Computed values

Within r²SCAN+SOC, AlCTiW (P-3m1) is found to have an average volume per atom of 13.4 Å³ per atom.

Within DFT (r2SCAN), K2ZnSi (Cmcm) is found to have an average volume per atom of 30.5 Å³ per atom.

Al2Ga4In2S4SeTe3 (Cm) was studied in rev-vdW-DF2, where its average volume per atom equals 26.7 Å³ per atom.

When NbO2 (I41/a) is measured, the volume is 11.72 Å³/atom (diffraction). NbO2 (Pbca) was studied in DFT (r2SCAN), where its average volume per atom equals 10.8 Å³ per atom.

Within DFT (r2SCAN), BiLaSr4Te4 (I4/m) is found to have an average volume per atom of 37.6 Å³ per atom.

Within DFT (r2SCAN), Ba2LaPt (P4/nmm) is found to have an average volume per atom of 46.0 Å³ per atom.

CsHfLi2RbSe4 (P2) was studied in DFT-PBEsol, where its average volume per atom equals 29.9 Å³ per atom.

PtSi4 (Ccce) was studied in SevenNet-l3i5 (machine-learned potential), where its average volume per atom equals 15.8 Å³ per atom.

Within DFT (r2SCAN), O12VW6 (R-3) is found to have an average volume per atom of 11.8 Å³ per atom.

Within r²SCAN+rVV10, Na4EuGe2Te6 (C2) is found to have an average volume per atom of 31.2 Å³ per atom.

Within rVV10, Se3TaTeW (P3m1) is found to have an average volume per atom of 23.4 Å³ per atom.

Si3Zn (P-6m2) was studied in DFT (LDA), where its average volume per atom equals 14.2 Å³ per atom.

C2H6Br5SeTa (Cmc21) (at 2 GPa) was studied in vdW-DF-cx, where its average volume per atom equals 17.0 Å³ per atom.

Within hybrid DFT (HSE06), Ba5OSb2Se (P4/mmm) is found to have an average volume per atom of 37.1 Å³ per atom.

Within DFT-PBEsol, AlO (Imm2) (-3% biaxial strain in the (010) plane) is found to have an average volume per atom of 14.2 Å³ per atom.

Within SevenNet-l3i5 (machine-learned potential), Cu2O3Sr (Cmmm) is found to have an average volume per atom of 13.6 Å³ per atom.

C15H11FO (P-1) was studied in r²SCAN+rVV10, where its average volume per atom equals 9.5 Å³ per atom.

Fe2PdPt8 (C2/m) was studied in DFT (r2SCAN), where its average volume per atom equals 14.8 Å³ per atom.

Within DFT (r2SCAN), Al10F36MgNiTl2 (P-1) is found to have an average volume per atom of 12.2 Å³ per atom.

Measurements on O3PbZr (Pbam) find a volume of 14.25 Å³/atom (300 K, diffraction). cubic perovskite O3PbZr was studied in PBE0, where its average volume per atom equals 14.3 Å³ per atom.

OY3 (P6322) was studied in DFT (r2SCAN), where its average volume per atom equals 23.4 Å³ per atom.

SrLaTe2 (P-3m1) was studied in r²SCAN+rVV10, where its average volume per atom equals 35.2 Å³ per atom.

Within r²SCAN+rVV10, Si3Te4 (R-3m) is found to have an average volume per atom of 25.5 Å³ per atom.

Within DFT (r2SCAN), AlCu2La2 (C2/c) is found to have an average volume per atom of 22.6 Å³ per atom.